DFT results

We ran r2SCAN+rVV10 shifted to the HSE06 gap on AuCs6H5 (space group C2/m, No. 12) and found that its refractive index at long wavelengths is 1.81, its electronic permittivity is 3.29, its refractive index at 589 nm is 1.91, its birefringence at long wavelengths is 0.001, its birefringence at 589 nm is 0.002 and its Abbe number is 8.9.
When Er2SrTe4 (space group P2/m, No. 10) is calculated with HSE06 hybrid DFT (remark: 4f levels left out), the calculated least direct gap is 1.27 eV and the calculated band gap with spin-orbit coupling is 0.99 eV.
We ran HSE06 hybrid DFT on MnLaBaO4 (space group Pnma, No. 62) and found that its calculated band gap is 3.40 eV.
We ran r2SCAN meta-GGA on VPr2SbO8 (space group I-4m2, No. 119) and found that its shear modulus is 40 GPa and its Young's modulus is 107 GPa.
When Cs3NaPb4 (space group Cmcm) is calculated with r2SCAN meta-GGA, the vibrational free energy (50 K) is 8 meV/atom, the vibrational free energy (100 K) is -6 meV/atom, the vibrational free energy (200 K) is -50 meV/atom, the vibrational free energy (298 K) is -106 meV/atom, the vibrational free energy (600 K) is -323 meV/atom and the vibrational free energy (1000 K) is -670 meV/atom.
We ran r2SCAN meta-GGA on Bi2GdO4Cl (space group P4/mmm, No. 123) (biaxial ε_∥ = -3%, (001) plane) and found that its volume is 16.4 Å³/atom. When unstrained Bi2GdO4Cl (P4/mmm) is measured, the volume is 16.75 Å³/atom (diffraction).
When Pd9VMg2 (space group P4/mmm, No. 123) is calculated with r2SCAN meta-GGA, the largest spin moment within a sphere is 1.58 μB.
We ran HSE06 hybrid DFT on an interstitial hydrogen atom in amorphous tellurium-oxygen (33.3 at.% Te and 66.7 at.% O) (remark: this method missed its lab check; a learned potential made the glass; only 3 of 6 sites gave a value) and found that its standard deviation over sites of the vertical level above valence band (charge -1 to 0) is 0.40 eV.
When amorphous As24Ge13Te63 is calculated with r2SCAN+rVV10 (remark: a learned potential made the glass), the density is 5.321 g/cm³, the Young's modulus is 18.934 GPa, the mean coordination is 2.563, the mean bond length is 2.654 Å and the formation energy is 0.090 eV/atom.
We ran r2SCAN meta-GGA on TiSiC2 (space group Cm) and found that its hole mass (harmonic mean over directions) is 1.518 m_e.
We ran r2SCANh on NdTlSe2 (space group R-3m, No. 166) and found that its density is 6.78 g/cm³.
We ran DFT-LDA on AlGa2N3 (space group C2221, No. 20) and found that its volume is 10.9 Å³/atom.